K2GeP2 (Ibam)
functional: HSE06
theoretical least direct gap: 2.16 eV
theoretical band gap with spin-orbit coupling: 1.91 eV

Ba4SrRu3O12 (P63mc)
functional: HSE06
theoretical least direct gap: 1.83 eV

CuMnPt$_2$O$_7$ (P-1, no. 2)
functional: r2SCAN+U
theoretical least direct gap: 0.55 eV

Fr$_3$PaS$_4$ (Cmmm, no. 65)
functional: r2SCAN+rVV10
theoretical least direct gap: 1.74 eV
theoretical band gap with spin-orbit coupling: 1.42 eV
theoretical least direct gap with spin-orbit coupling: 1.46 eV

CaAg$_2$P$_4$O$_{12}$ (P4/nbm, no. 125)
functional: HSE06
theoretical least direct gap: 4.62 eV
theoretical band gap with spin-orbit coupling: 4.55 eV

LiBePO$_4$ (lithium beryllium phosphate) (I-4, no. 82)
functional: HSE06
theoretical least direct gap: 9.15 eV
theoretical band gap with spin-orbit coupling: 8.63 eV

Pd$_2$AuF$_8$ (C2/m, no. 12)
functional: HSE06
theoretical least direct gap: 2.12 eV

wurtz-stannite copper zinc silicon sulfide
functional: BLYP
theoretical least direct gap: 0.97 eV
experiment: smallest direct gap = 3.32 eV (wurtz-stannite, 300 K)

HfSn$_2$O$_6$ (Cmmm, no. 65)
functional: r2SCAN+rVV10
theoretical least direct gap: 2.39 eV

C3H6N2O (I41/a)
functional: HSE06
theoretical least direct gap: 6.64 eV
theoretical band gap with spin-orbit coupling: 6.56 eV

SrPbF$_4$ (P4/mmm, no. 123)
functional: r2SCAN+rVV10
theoretical least direct gap: 5.37 eV

Li$_3$Co(BO$_3$)$_2$ (P-1, no. 2)
functional: HSE06
theoretical least direct gap: 3.08 eV

MnGaSe$_3$ (C2/m, no. 12)
functional: HSE06
theoretical least direct gap: 0.65 eV

Ti$_3$WN$_6$ (C2/m, no. 12)
functional: r2SCAN
theoretical least direct gap: 1.71 eV

FeOF (iron oxyfluoride) (P2$_1$, no. 4)
functional: HSE06
theoretical least direct gap: 3.58 eV

ZnTeO$_3$ (zinc tellurite) (Pnma, no. 62)
functional: HSE06
theoretical least direct gap: 4.63 eV
theoretical band gap with spin-orbit coupling: 4.60 eV
theoretical least direct gap with spin-orbit coupling: 4.60 eV

Bi$_2$S$_3$ (bismuth sulfide) (P2$_1$/c, no. 14)
functional: HSE06
theoretical least direct gap: 1.22 eV
experiment: Bi2S3 (Pnma): smallest direct gap = 1.7 eV (electrodeposited film)

NaZr$_2$TiF$_{11}$ (C2/m, no. 12)
functional: r2SCAN+U
theoretical least direct gap: 1.14 eV

Sr$_{27}$Se$_{20}$S$_6$ (Immm, no. 71)
functional: r2SCANh
theoretical least direct gap: 0.37 eV
density: 4.24 g/cm³
energy above competing phases: 12 meV/atom

Li$_4$SrCu$_3$F$_{12}$ (Im-3, no. 204)
functional: HSE06
theoretical least direct gap: 5.75 eV

Sr(AsF$_6$)$_2$ (strontium hexafluoroarsenate) (Pm-3m, no. 221)
functional: HSE06
theoretical least direct gap: 7.26 eV
theoretical band gap with spin-orbit coupling: 7.26 eV

Na$_2$TlNbSe$_4$ (Fmm2, no. 42)
functional: HSE06
theoretical least direct gap: 2.17 eV
theoretical band gap with spin-orbit coupling: 2.12 eV
theoretical least direct gap with spin-orbit coupling: 2.12 eV

C$_5$H$_4$ClN$_3$O$_2$ (Pnma, no. 62)
functional: HSE06
theoretical least direct gap: 3.52 eV
theoretical band gap with spin-orbit coupling: 3.39 eV

epsilon-Ag2V4O11 (C2/m)
functional: HSE06
theoretical least direct gap: 2.01 eV

Tl$_3$RhF$_7$ (P1, no. 1)
functional: HSE06
theoretical least direct gap: 0.85 eV

BaAl$_2$SiS$_6$ (P1, no. 1)
functional: HSE06
theoretical least direct gap: 3.96 eV
theoretical band gap with spin-orbit coupling: 3.83 eV

Ca$_3$SbP (C2/m, no. 12)
functional: HSE06
theoretical least direct gap: 1.33 eV
theoretical band gap with spin-orbit coupling: 1.29 eV
theoretical least direct gap with spin-orbit coupling: 1.29 eV

Cs$_2$MgSn$_3$Se$_8$ (P2$_1$2$_1$2$_1$, no. 19), at the r2SCAN+rVV10 geometry
functional: HSE06
remark: it relaxed far from the starting structure
theoretical least direct gap: 2.15 eV
experiment: band gap = 1.92 eV (orthorhombic)

Tl2Sr(SeO4)2 (R-3m)
functional: r2SCAN
theoretical least direct gap: 4.53 eV
theoretical band gap with spin-orbit coupling: 4.17 eV

Li3BN2 (P42/mnm)
functional: HSE06
theoretical least direct gap: 5.25 eV
density: 1.79 g/cm³
energy above competing phases: -169 meV/atom
experiment: Li3BN2 (α, tetragonal, P42212): density = 1.75 g/cm³ (experimental density)

TiS$_3$ (titanium trisulfide) (P2$_1$/m, no. 11), at the r2SCAN+rVV10 geometry
functional: r2SCAN0
theoretical least direct gap: 2.00 eV
experiment: optical gap = 1.0 eV (rounded literature value)

AuTi$_2$(PO$_4$)$_3$ (R-3c, no. 167)
functional: HSE06
theoretical least direct gap: 3.33 eV
density: 4.12 g/cm³